DFT results

beta-manganese dioxide was studied in HSE, where its highest magnetic moment on any atom equals 2.53 μB, its μ_0M_s equals 0.00 T and its E(lowest non-FM order) − E(FM) equals -30 meV per magnetic atom. As measured, it has an ordered moment of 2.34 μB (for Mn).

Within r²SCAN+U, Ni$_{15}$MnO$_{16}$ (Immm, orthorhombic) is found to have a highest magnetic moment on any atom of 4.14 μB, a μ_0M_s of 0.00 T and an E(lowest non-FM order) − E(FM) of -105 meV per magnetic atom.

Hf$_3$V$_2$C$_2$ (I4/mmm, tetragonal) was studied in r²SCAN, where its highest magnetic moment on any atom equals 1.56 μB, its μ_0M_s equals 0.00 T, its abs(P(E$_F$)) equals 0.00 % and its E(lowest non-FM order) − E(FM) equals -269.9 meV per magnetic atom.

Within r²SCAN, Sc$_3$Te (Cmcm, orthorhombic) (remark: the magnetic order is undecided) is found to have a highest magnetic moment on any atom of 0.20 μB, a μ_0M_s of 0.12 T, an abs(P(E$_F$)) of 12 % and an E(lowest non-FM order) − E(FM) of 2 meV per magnetic atom.

NiAs-type titanium monoantimonide was studied in r²SCAN+rVV10 (remark: the magnetic order is undecided), where its highest magnetic moment on any atom equals 0.29 μB, its μ_0M_s equals 0.00 T, its abs(P(E$_F$)) equals 0.00 % and its E(lowest non-FM order) − E(FM) equals -2 meV per magnetic atom.

Within r²SCAN+U, Zn$_8$Fe$_4$(NO$_4$)(PO$_4$)$_7$ (P1, triclinic) (remark: the magnetic order is undecided) is found to have a highest magnetic moment on any atom of 3.53 μB, a μ_0M_s of 0.30 T and an E(lowest non-FM order) − E(FM) of 0.0 meV per magnetic atom.

Within r²SCAN, Ni$_2$TiS$_4$ (Cm, monoclinic) is found to have a highest magnetic moment on any atom of 1.23 μB and a μ_0M_s of 0.00 T.

La$_2$AlI$_3$ (P-3m1, trigonal) was studied in r²SCAN (remark: the magnetic order is undecided), where its highest magnetic moment on any atom equals 0.07 μB, its μ_0M_s equals 0.01 T and its abs(P(E$_F$)) equals 12 %.